Computed values

r²SCAN predicts that SrAlSiH (P3m1) (temperature: 600 K) has a lattice thermal conductivity (a) of 5.2 W/(m K), a lattice thermal conductivity (b) of 5.2 W/(m K) and a lattice thermal conductivity (c) of 3.1 W/(m K).

r²SCAN+rVV10 predicts that amorphous Ta58Ti42 oxide (remark: a learned potential made the glass) has a density of 6.353 g/cm³, a Young's modulus of 96.728 GPa, a mean coordination of the cations of 5.618, a mean bond length of 1.942 Å and a formation energy of -3.117 eV/atom.

r²SCAN gives Ba4Pd3Si (Pmm2) an elastic constant (C44) of 13.5 GPa, an elastic constant (C55) of 9.2 GPa and an elastic constant (C66) of 8.5 GPa.

r²SCAN with HSE06 band edges predicts that Mg on Sr's site in SrMgSi (Pnma) (in the growth that favours it most) has a formation energy with Fermi level at valence band top (charge 0) of 0.63 eV.

r²SCAN+rVV10 predicts that WTeSe3Br (P-1) has an electrons per atom (filled shells, W 5d) of 5.0, an electrons per atom (filled shells, Te 5s) of 1.9, a band centre from the valence band top (filled shells, Te 5s) of -10.70 eV, an electrons per atom (filled shells, Te 5p) of 3.7, a band centre from the valence band top (filled shells, Te 5p) of -2.90 eV and an electrons per atom (filled shells, Se 4p) of 4.1.

r²SCAN+U predicts that ZnCoMnF6 (P-31c) has a field gradient Vzz (Zn) of 1.49 ×10²¹ V/m², a field gradient's asymmetry (Zn) of 0.00, a quadrupole coupling size (Zn) of 4.41 MHz, a highest NQR line (Zn) of 1.32 MHz, a field gradient Vzz (Co) of 9.70 ×10²¹ V/m² and a field gradient's asymmetry (Co) of 0.00.

r²SCAN with HSE06's shift predicts that glassy hafnium tantalum aluminum oxide (Ta/(Hf+Ta+Al) = 0.25, Al/(Hf+Ta+Al) = 0.2) (remark: a learned potential made the glass) has a theoretical Tauc gap of 5.06 eV and a refractive index at 633 nm of 2.038.

r²SCAN+rVV10 gives orthorhombic palladium diselenide (Pbca) (temperature: 300 K) a lattice thermal conductivity of 9.1 W/(m K), an isotopically pure lattice thermal conductivity of 9.4 W/(m K), a lattice thermal conductivity in 100 nm grains of 5.7 W/(m K), a lattice thermal diffusivity of 5.1 mm²/s, an isochoric heat capacity of 1.79 MJ/(m³ K) and a heat capacity weighted anharmonic linewidth percent of frequency of 0.81. As measured, PdSe2 (Pbca) has a thermal conductivity of 25.35 W/(m K) (nanostructure, 7.2 nm, in the basal plane, 295 K, micro-Raman thermometry).

r²SCAN predicts that AcMg6In2 (P4/mmm) has a unscreened plasma energy of free electrons of 4.81 eV, a least unscreened plasma energy over polarisations of 4.66 eV, a lowest plasmon of 11.27 eV, a plasmonic quality −ε1/ε2 at 633 nm of 0.77, a sunlight absorbed by an opaque piece of 27 % and a daylight through a 10 nm film of 18 %.

vdW-DF2 predicts that Sn2Pt2S6TeSe (Cm) has a hole mass (harmonic mean over directions) of 0.318 m_e and an energy of mixing from SnPtS3Se and SnPtS3Te in the Pm structure of 1.641 meV/atom.

r²SCAN predicts that Ru3HgSiGe (I4/mmm) has a formation energy of -0.1 eV/atom.

r²SCAN gives cobalt ditelluride (CoTe2) (Pa-3) a mean spins with what they induce (Co) of 0.97 μB.

r²SCAN predicts that Ti2CrPd (P4/mmm) has a formation energy of -0.3 eV/atom.

PET-OMAD-S (machine-learned potential) gives W2CuAl (Pmmm) a formation energy of 0.2 eV/atom.

MACE-MPA-0+D3(BJ) (machine-learned potential) predicts that a neutral vacant Se site (site 4 of 5) in ordered Cd0.4Zn0.6Se (R3m) (40-atom supercell, referenced to the pure elements) has a formation energy of 2.4 eV.

mTASK gives Ga2AlP3 (P3m1) a theoretical band gap of 2.7 eV.

r²SCAN predicts that zinc iodate (Zn(IO3)2) (P21) (temperature: 300 K) has a cubic forces at classical thermal displacements percent of harmonic of 16, a four phonon percent of heat carrying phonons scattering of 10 and a tunnelling percent of conductivity of 19.

r²SCAN with HSE06 band edges gives C replacing N in ordered Ga0.75Al0.25N (P-43m) (remark: further charges may be stable) a unpaired electrons (charge +1) of 2, a unpaired electrons (charge 0) of 1 and a unpaired electrons (charge -1) of 0.00.

r²SCAN shifted to the HSE06 gap gives AcAuAsH (P3m1) a theoretical onset above band gap of 0.61 eV, an onset of direct absorption at 10 per μm of 1.41 eV, a direct absorption at 589 nm of 29 per μm and an efficiency of an ideal solar cell 0.5 μm thick by direct absorption of 6.9 %.

r²SCAN gives Nb5Si2As (I4/mcm) an interband ε2 (3 eV) of 16 and an interband ε2 (5 eV) of 12.

r²SCAN+rVV10 gives K3InSe3 (C2/m) an energy above hull of 6 meV/atom, a cohesive energy of 3.17 eV/atom and a density of 3.30 g/cm³.

r²SCAN gives Sr5Zn4Al (P4/mmm) a resistivity times mean free path along worst axis of 21.0 ×10⁻¹⁶ Ω m².

r²SCAN gives LiSr3Be3(BO3)3F4 (R3m) a refractive indices for light polarised (across c) of 1.599 and a refractive indices for light polarised (along c) of 1.543.

PBEsol predicts that CuIr7 (Fm-3m) ((001) in-plane biaxial strain of -1%) has a volume of 14 Å³/atom.

r²SCAN shifted to the HSE06 gap predicts that platinum pyrophosphate (PtP2O7) (P-1) has a refractive index at long wavelengths of 1.89, an electronic permittivity of 3.57, a refractive index at 589 nm of 1.94, a birefringence at long wavelengths of 0.110, a birefringence at 589 nm of 0.135 and a Abbe number of 22.

r²SCAN predicts that CuAlTeSe (I212121) has a bulk over shear modulus of 2.16, a longitudinal sound speed of 4.46 km/s, a transverse sound speed of 2.39 km/s, a mean sound speed of 2.67 km/s, a Debye temperature of 273 K and a minimum lattice thermal conductivity of 0.61 W/(m K).

r²SCAN predicts that ScMgGe (Pnma) has a quadrupole coupling size (Mg) of 1.49 MHz, a highest NQR line (Mg) of 0.394 MHz, a field gradient Vzz (Ge) of 6.07 ×10²¹ V/m², a field gradient's asymmetry (Ge) of 0.26, a quadrupole coupling size (Ge) of 28.8 MHz and a highest NQR line (Ge) of 4.77 MHz.

r²SCAN gives Ba6Ag5 (Immm) a plasma frequency of 3.02 eV, a rms Fermi velocity of 3.74 ×10⁵ m/s, a resistivity times mean free path of 21.6 ×10⁻¹⁶ Ω m², a lowest plasma frequency of 2.77 eV, a highest plasma frequency of 3.19 eV and a resistivity times mean free path along best axis of 20.2 ×10⁻¹⁶ Ω m².

r²SCAN gives ZrTi2H4 (Fd-3m) a net magnetic moment of 0.0 μB/atom.

r²SCAN gives Rb3Ac3HfO8 (R-3m) a theoretical least direct gap with spin-orbit coupling of 2.66 eV.

r²SCAN gives the (100) surface of SrMg2PtGa (I4mm) (8.7 Å slab) a theoretical band gap of 0.0 eV.

r²SCAN+U+rVV10 gives ordered MnI1.5Br1.5 (Pm) a magnetisation of 0.39 T and a spin polarisation at Fermi level of 10 %.